DFT results

Within r2SCAN+SOC, C26H10N4S4 (P-1) is found to have a r2SCAN gap with the coupling of 0.54 eV. Measurements on W0.5Mo0.5SeS (alloy, P63/mmc) find an optical gap of 1.74 eV (nanostructure, UV-Vis absorbance). ordered W0.5Mo0.5SeS (P-6m2) was studied in r2SCAN+SOC, where its r2SCAN gap with the coupling equals 0.41 eV. CdRb4Cl6 (R-3c) was studied in r2SCAN+SOC, where its r2SCAN gap with the coupling equals 4.74 eV. Within r2SCAN+SOC, LuCs2F5 (C2/m) is found to have a r2SCAN gap with the coupling of 6.02 eV.